Task: estimate the PBEsol+DMFT at 600 K with a fixed double counting, paramagnetic result for TiNbSe3 (space group P6322, No. 182) (double counting: fixed, bands: pbesol, kelvin: 600).
Answer: paramagnetic DMFT band gap 0.0 eV, DMFT mass enhancement 1/Z 1.54, DMFT electronic specific heat coefficient per formula unit 8.6 mJ/(mol K²), maximum persistent local magnetic moment along one axis in the paramagnetic state (DMFT) 0.54 μB and largest instantaneous local magnetic moment along one axis from DMFT 1.70 μB

Q: What does DFT-HSE06 give for the AgAl3As2Se2 (114) surface (space group P-4m2, No. 115) (terminated by AgAl3As2Se2 over AgAl3As2Se2, from the bulk band edges)?
A: The E_vac − E_CBM is 3.71 eV.

Q: What does a learned potential, harmonic, on a structure that the potential relaxed and DFT didn't give for LaAg4Cd7 (space group I41/a, No. 88) (element: La)?
A: The lowest Γ-point optical phonon frequency from a machine-learned potential (negative if imaginary) is 33 cm⁻¹, the highest Γ-point phonon frequency without LO-TO splitting (machine-learning potential) is 174 cm⁻¹, the minimum phonon frequency over cell-doubling q-points with a machine-learned interatomic potential (negative values denote imaginary frequencies) is 14 cm⁻¹, the largest imaginary phonon frequency from a machine-learning potential (given as negative, 0 if none) is 0 cm⁻¹, the highest phonon wavenumber calculated with a machine-learning force field is 178 cm⁻¹ and the average phonon frequency from a machine-learning interatomic potential is 99 cm⁻¹.

Q: What does HSE06 + SOC give for p-type conduction in Bi2Si2O7 (space group C2/m, No. 12)?
A: The Seebeck coefficient at 900 K and a carrier concentration of 1e+18 cm⁻³ is 696 μV/K, the Seebeck coefficient at 900 K and a carrier concentration of 1e+19 cm⁻³ is 498 μV/K, the Seebeck coefficient at 900 K and a carrier concentration of 1e+20 cm⁻³ is 302 μV/K and the Seebeck coefficient at 900 K and a carrier concentration of 1e+21 cm⁻³ is 123 μV/K.

Task: estimate the WC result for EuGe2-type barium silicide.
Answer: average volume per atom 24.9 Å3/atom
When it is measured, the volume is 25.20 Å³/atom (diffraction).

Task: estimate the r2SCAN+rVV10 result for β-trimagnesium diarsenide (temperature: 300).
Answer: largest principal value of the r2SCAN BTE lattice thermal conductivity tensor at 300 K 2.48 W/mK, isotopically pure average lattice thermal conductivity at 300 K (r2SCAN, BTE) 2.28 W/mK, four-phonon scattering rate of heat-carrying phonons normalized to their total rate at 300 K (Boltzmann equation, r2SCAN functional) 13.3 %, phonon MFP at 50% of cumulative κL at 300 K from the Boltzmann transport equation with r2SCAN 10.2 nm, κ_lat along the a axis at 300 K from the phonon Boltzmann equation in r2SCAN 2.15 W/mK and lattice contribution to the thermal conductivity along b at 300 K (Boltzmann transport, r2SCAN meta-GGA) 2.15 W/mK

Q: What does DFT-r2SCAN give for scandium sesquioxide (space group R-3c, No. 167)?
A: The bandgap shift for +1% in-plane strain is -103 meV.

Task: estimate the DFT-r2SCAN result for Cr2HfS4 (space group C2/m, No. 12).
Answer: modulus of the hafnium nuclear quadrupole coupling e²Qq/h 746 MHz and max. NQR freq. (Hf) 157 MHz